First-principles data

tetragonal Ga2RhTi5 in I4/mmm, no. 139 by DFT (r2SCAN) -> elastic stiffness C11 213 GPa, elastic stiffness C12 99.1 GPa, elastic stiffness C13 114 GPa, elastic stiffness C33 167 GPa, elastic stiffness C44 76.0 GPa, elastic stiffness C66 47.2 GPa
alpha-silver gallium oxide by PBEsol+D3(BJ) -> average volume per atom 11.7 Å3/atom; vs experimental value: AgGaO2 (Pna21): volume 13.59 Å³/atom (293 K, diffraction)
orthorhombic C20H30Br2Th in Fmm2, no. 42 by r²SCAN+rVV10 -> density-of-states mass of conduction electrons 18 m₀, effective density of states in the conduction band at room temperature 1.9e+21 per cm³, CB1–CB2 separation 0.07 eV, hole mass 5.5 m₀, effective hole mass for density of states calculations 7.6 m₀, valence band effective density of states N_v at room temperature 5.2e+20 per cm³
monoclinic Pd7La3Si4 in C2/m, no. 12 by DFT (r2SCAN) -> reflectance at 450 nm 49 %, reflectance at 550 nm 50 %, reflectance at 633 nm 47 %, reflectance at 650 nm 47 %
orthorhombic Sc5Sb4Te in Immm, no. 71 by DFT (r2SCAN) -> calculated density 5.454 g/cm^3, average nearest-neighbor distance 2.921 Å, lattice constant a 4.168 Å, b 5.886 Å, length of lattice vector c 20.84 Å, average Te-site bond length (6 nearest neighbors) 2.992 Å
tetragonal PtNi4La2Ge3 in P-4m2, no. 115 by DFT (r2SCAN) -> real part of the dielectric function at 633 nm -5.4, imaginary permittivity ε″ at 633 nm 18
monoclinic Cu3Ir in C2/m, no. 12, biaxial ε_∥ = +1%, (001) plane by DFT (r2SCAN) -> average volume per atom 12.4 Å3/atom
monoclinic ScYCa2Se4 in P2/m, no. 10 by DFT (r2SCAN) -> formation energy per atom -2.08 eV atom⁻¹
rhombohedral ordered ScTe0.5S0.5 in R3m, no. 160, biaxial ε_∥ = +1%, (11-20) plane by DFT-PBEsol -> lowest Γ-point phonon frequency excluding acoustic modes (imaginary reported as negative) 140.9 cm^-1
orthorhombic SiO2 (silica) in C2221, no. 20 by DFT (r2SCAN) -> calculated band-gap energy 6.33 eV; vs experimental value: SiO2 (quartz, P3121): band gap 9.0 eV (approximate)
rhombohedral PbSrCl6 in R-3, no. 148 by PBEsol+D3(BJ) -> calculated minimum direct energy gap 1.633 eV
monoclinic Ag3Rb2Cl5 in C2/m, no. 12 by r²SCAN+rVV10 -> effective electron mass in the b direction 0.41 m₀, electron mass in a direction 14° away from the perpendicular to the b–c plane 0.46 m₀, electron effective mass m_e* at 14° from c 0.54 m₀